Computed values

At the r2SCAN meta-GGA level, Cu$_3$Si (I4/mmm) shows a rms displacement at 298 K (Cu, c) of 0.083 Å, a rms displacement at 298 K (Cu, perpendicular to c) of 0.083 Å, a rms displacement at 298 K (Si, c) of 0.080 Å and a rms displacement at 298 K (Si, perpendicular to c) of 0.079 Å.
According to HSE06 hybrid DFT, LaHfP2 (R-3m) has a lowest optical phonon at the zone centre (negative if imaginary) of 105.5 cm⁻¹.
According to HSE06+D3(BJ), ordered GaSbTe$_{2.5}$Se$_{0.5}$ (Cm) has a lowest optical phonon at the zone centre (negative if imaginary) of 18.69 cm⁻¹.
At the r2SCAN meta-GGA level, Ni2Ge (P63/mmc) shows a density of states within about 0.4 eV of the Fermi level of 0.538 states/eV per atom.
According to HSE06 hybrid DFT, the point defect $\mathrm{Re_{Ti}}$ in melt-quenched amorphous Ti–O (33.3 at.% Ti and 66.7 at.% O) (remark: this method failed its lab check; a learned potential made the glass) has a standard deviation over sites of the transition level above valence band (+3/+2) of 0.18 eV, a standard deviation over sites of the transition level above valence band (+2/+1) of 0.22 eV and a standard deviation over sites of the transition level above valence band (+1/0) of 0.18 eV.
At the r2SCAN+rVV10 level, CS2 (Cmce) shows a density of 1.67 g/cm³, an energy above competing phases of 309 meV/atom and a cohesive energy of 4.31 eV/atom. Experimentally, CS2 (Cmce) has a density of 1.554 g/cm³.
According to r2SCAN meta-GGA, LaAg$_2$Zn$_9$ (R-3m) has a field gradient Vzz (La) of -1.53 ×10²¹ V/m², a field gradient's asymmetry (La) of 0.00, a quadrupole coupling size (La) of 7.64 MHz, a highest NQR line (La) of 1.64 MHz, a field gradient Vzz (Ag) of 0.85 ×10²¹ V/m² and a field gradient's asymmetry (Ag) of 0.00.
At the DD-RSH-CAM level, Zn vacancy in YZnAsO (P4/nmm) shows a transition level above valence band (0/-2) of 0.22 eV and a transition level below conduction band (0/-2) of 1.64 eV.
At the GGA-PBEsol level, In$_2$GaAsSb$_2$ (P-4m2) shows a lowest optical phonon at the zone centre (negative if imaginary) of 32.15 cm⁻¹.
At the r2SCAN+rVV10 level, R-3m RbLaO2(0001) on Fm-3m HfO2(111) shows a work of separation of 0.253 J/m², a shortest distance across of 3.32 Å and an interface dipole of -1.45 eV.
According to r2SCAN+rVV10, InPSeS$_3$ (P1) has an energy above hull of 26 meV/atom, a cohesive energy of 3.47 eV/atom and a density of 3.55 g/cm³.
At the r2SCAN meta-GGA level, ZnInF$_6$ (R-3) shows a volume of 13.2 Å³/atom.
At the r2SCAN meta-GGA level, HfFeSi3 (P63/mmc) shows a volume of 14.2 Å³/atom.
At the r2SCAN meta-GGA level, Rh2O3(II)-type In$_2$O$_3$ shows a strongest Raman line of 171 cm-1, a strongest Raman line percent of area of 21, a strongest Raman line efficiency of 31 ×10⁻⁹ per cm per sr, a total Raman efficiency of 150 ×10⁻⁹ per cm per sr and a mean electronic permittivity of 4.68. In experiments on In2O3 (Ia-3), the electronic permittivity is 4.5.
According to r2SCAN with HSE06 band edges, the point defect $\mathrm{O_{i}}$ in NdMoO$_4$Br (P-1) (remark: further charges may be stable) has a zero phonon line (hole capture at charge -1) of 1.60 eV.
At the r2SCAN meta-GGA level, magnetite (Fe3O4) (Fd-3m) shows a volume of 10.8 Å³/atom. Experiment gives Fe3O4 (Fd-3m) a volume of 10.50 Å³/atom (diffraction).
According to PET-OMAD-S (machine-learned potential), TaZrC (P3m1) (remark: doubtful: the cell is unstable against strain in DFT) has an elastic constant C44 of 48.65 GPa, a Poisson's ratio (Hill average) of 0.306, a longitudinal speed of sound in a polycrystal of 4.969 km/s, a transverse speed of sound in a polycrystal of 2.629 km/s and an elastic Debye temperature of 354.7 K.
At the r2SCAN+U level, RaCu$_2$O$_4$ (Fmmm) shows a volume of 16.6 Å³/atom.
According to r2SCAN meta-GGA, ordered Ga$_{1.5}$Al$_{0.5}$O$_3$ (R-3) (calculated at 600 K) has a median free path (heat carriers) of 33 nm, a median speed (heat carriers) of 4.4 km/s and a median lifetime (heat carriers) of 6.3 ps.
At the r2SCAN with HSE06 band edges level, the point defect $\mathrm{V_{S}}$ in SrCuScSe$_2$S (Cmcm) (under the most favorable growth conditions for the defect) (remark: further charges may be stable) shows a formation energy with Fermi level in mid gap of 2.36 eV.
At the r2SCAN+rVV10 level, C$_{10}$H$_8$CoN$_6$O$_4$S$_2$ (P-1) shows a quadrupole coupling size (S) of 34.0 MHz and a highest NQR line (S) of 17.0 MHz.
According to r2SCAN meta-GGA, ordered Ge$_{0.625}$Si$_{0.375}$ (Pm) has a lowest optical phonon at the zone centre (negative if imaginary) of 67.18 cm⁻¹.
At the DFT-LDA level, C$_{10}$H$_6$O$_6$ (C2/c) (pressure: 3 GPa) shows a calculated band gap of 2.15 eV.
At the r2SCAN+rVV10 level, BaMg$_2$BiSb (P3m1) shows a rms displacement at 298 K (Ba, c) of 0.106 Å, a rms displacement at 298 K (Ba, perpendicular to c) of 0.107 Å, a rms displacement at 298 K (Mg, c) of 0.111 Å, a rms displacement at 298 K (Mg, perpendicular to c) of 0.116 Å, a rms displacement at 298 K (Bi, c) of 0.098 Å and a rms displacement at 298 K (Bi, perpendicular to c) of 0.103 Å.